Q: What does r2SCAN give for amorphous Co78Ta11C6Mo5 (remark: a learned potential made the glass)?
A: The phonon heat capacity Cv(500 K) in the harmonic approximation is 0.337 kJ/(kg K) and the phonon heat capacity Cv(600 K) in the harmonic approximation is 0.340 kJ/(kg K).

Q: What does r2SCAN give for Bi7Ru3O18 [No. 8]?
A: The V/N is 13.9 A^3/atom.

Task: estimate the HSE06 result for half-Heusler TiPtSn.
Answer: cell parameter a 6.165 angstrom
When it is measured, a = 6.16 Å (diffraction).

Task: estimate the r2SCAN result for MgTaIrZn [No. 216].
Answer: cohesive energy per atom with spin-orbit coupling (SOC) 4.65 eV atom⁻¹

Task: estimate the r2SCAN result for BiRuO4 [Pna21].
Answer: maximum altermagnetic spin splitting 0.19 eV, average AM spin splitting 0.025 eV and E(lowest non-altermagnetic order) − E(lowest altermagnetic order) 7.7 meV per magnetic atom

Q: What does r2SCAN give for Zr2Pt2InSb [No. 122] (temperature: 600 K)?
A: The cutoff frequency for 50% of the phonon heat transport in 100 nm grains is 70 1/cm and the cutoff frequency for 90% of the phonon heat transport in 100 nm grains is 147 1/cm.

Q: What does r2SCAN give for AgAu6Zn4 [No. 121]?
A: The 4d-projected local density of states at the Fermi level per eV per silver atom is 0.051, the 5d-projected local density of states at the Fermi level per eV per gold atom is 0.055 and the 3d-projected local density of states at the Fermi level per eV per zinc atom is 0.006.

Q: What does r2SCAN give for MgZrNi2Sb2 [No. 122]?
A: The frequency of the strongest IR mode is 230 1/cm, the integrated IR intensity (strongest peak) is 687 km/mol, the total integrated IR intensity is 1675 km/mol and the highest LO frequency of the IR-active modes is 267 1/cm.

Q: What does r²SCAN+SOC give for Bi2MnTiO6 [No. 146]?
A: The magnetic anisotropy energy density is 0.070 MJ/m³ and the magnetocrystalline anisotropy energy is 0.058 meV per magnetic atom.

Q: What does r²SCAN+SOC give for holes in BiP5 [No. 11] (remark: The undoped crystal's own electrons and holes change the coefficient by 10 μV/K or more up to 10²⁰ per cm³ at 300 K, up to 10²⁰ at 600 K and up to 10²⁰ at 900 K, and the second set's often at heavier doping and lower temperature too. Those values, of which some even have their sign reversed, hang on the overlap, and on giving electrons and holes the same relaxation time. r2SCAN can close a real gap. HSE06 gives these bands no gap)?
A: The Seebeck coefficient S at T = 900 K and doping concentration 1e+18 cm⁻³ is -3 μV/K, the Seebeck coefficient S at T = 900 K and doping concentration 1e+19 cm⁻³ is -2 μV/K, the Seebeck coefficient S at T = 900 K and doping concentration 1e+20 cm⁻³ is 14 μV/K and the Seebeck coefficient S at T = 900 K and doping concentration 1e+21 cm⁻³ is 53 μV/K.

Q: What does r2SCAN give for La3Pt8Zn [No. 160]?
A: The mean atoms-in-molecules (AIM) basin volume for La is 19.4 Å^3, the mean atoms-in-molecules (AIM) basin volume for Pt is 19.8 Å^3 and the mean atoms-in-molecules (AIM) basin volume for Zn is 15.9 Å^3.

Task: estimate the r²SCAN+rVV10 result for C5H6MnN8 [No. 43].
Answer: a-axis hole mass mh,a 19 m0

Task: estimate the r2SCAN result for Hf3ZrTi2N6 [No. 123].
Answer: cell parameter a 3.153 angstrom, c-axis length 13.38 angstrom, density ρ 10.07 g/cm³ and average nearest-neighbor distance 2.184 angstrom

Task: estimate the r2SCAN result for VPtAl2 [No. 123].
Answer: ⟨q_Bader⟩(V) 0.49 e, ⟨q_Bader⟩(Pt) -3.04 e and ⟨q_Bader⟩(Al) 1.28 e

Q: What does r²SCAN+rVV10 give for amorphous Si0.68Y0.2Al0.12O0.57N0.85 (remark: a learned potential made the glass; this method failed its lab check; its conductivities tend to be low)?
A: The Allen–Feldman κ at 100 K is 0.412 W/(m·K), the Allen–Feldman κ at 150 K is 0.627 W/(m·K), the Allen–Feldman κ at 200 K is 0.791 W/(m·K), the Allen–Feldman κ at 250 K is 0.913 W/(m·K), the Allen–Feldman κ at 400 K is 1.13 W/(m·K) and the Allen–Feldman κ at 500 K is 1.20 W/(m·K).

Q: What does r2SCAN give for V2InC [No. 194]?
A: The reflectivity (450 nm) is 51 %, the reflectivity (550 nm) is 52 %, the reflectivity (633 nm) is 55 % and the reflectivity (650 nm) is 55 %.